{"compound": "monoclinic wolframite-type copper tungstate", "method": "hybrid DFT (HSE06)", "magnitude of the largest Cu magnetic moment within atomic spheres [Bohr magnetons]": 0.78, "measured": "CuWO4 (P-1): ordered moment = 0.67 μB (for Cu)"}
{"compound": "CrVO3", "space_group": "P1", "method": "hybrid DFT (HSE06)", "magnitude of the largest Cr magnetic moment within atomic spheres [Bohr magnetons]": 2.45, "magnitude of the largest V magnetic moment within atomic spheres [Bohr magnetons]": 1.52}
{"compound": "Ca5Cu2Rh2O12", "space_group": "P1", "method": "hybrid DFT (HSE06)", "magnitude of the largest Rh magnetic moment within atomic spheres [Bohr magnetons]": 0.55, "magnitude of the largest O magnetic moment within atomic spheres [Bohr magnetons]": 0.21}
{"compound": "cobalt chromate", "space_group": "Pnma", "method": "hybrid DFT (HSE06)", "magnitude of the largest Co magnetic moment within atomic spheres [Bohr magnetons]": 2.56}
{"compound": "Tl3MnBr6", "space_group": "P-1", "method": "hybrid DFT (HSE06)", "magnitude of the largest Mn magnetic moment within atomic spheres [Bohr magnetons]": 4.47}
{"compound": "Sr4Ca4Co7FeO24", "space_group": "Cm", "method": "hybrid DFT (HSE06)", "magnitude of the largest Fe magnetic moment within atomic spheres [Bohr magnetons]": 3.19, "magnitude of the largest Co magnetic moment within atomic spheres [Bohr magnetons]": 2.77, "magnitude of the largest O magnetic moment within atomic spheres [Bohr magnetons]": 0.19}
{"compound": "Mn7Sb(PO4)12", "space_group": "P1", "method": "hybrid DFT (HSE06)", "magnitude of the largest Mn magnetic moment within atomic spheres [Bohr magnetons]": 2.63, "magnitude of the largest O magnetic moment within atomic spheres [Bohr magnetons]": 0.21}
{"compound": "K2FeF5", "space_group": "Pnma", "method": "hybrid DFT (HSE06)", "magnitude of the largest Fe magnetic moment within atomic spheres [Bohr magnetons]": 4.06, "magnitude of the largest F magnetic moment within atomic spheres [Bohr magnetons]": 0.12, "measured": "K2FeF5 (Pna21): ordered moment = 3 μB (for Fe, neutron diffraction)"}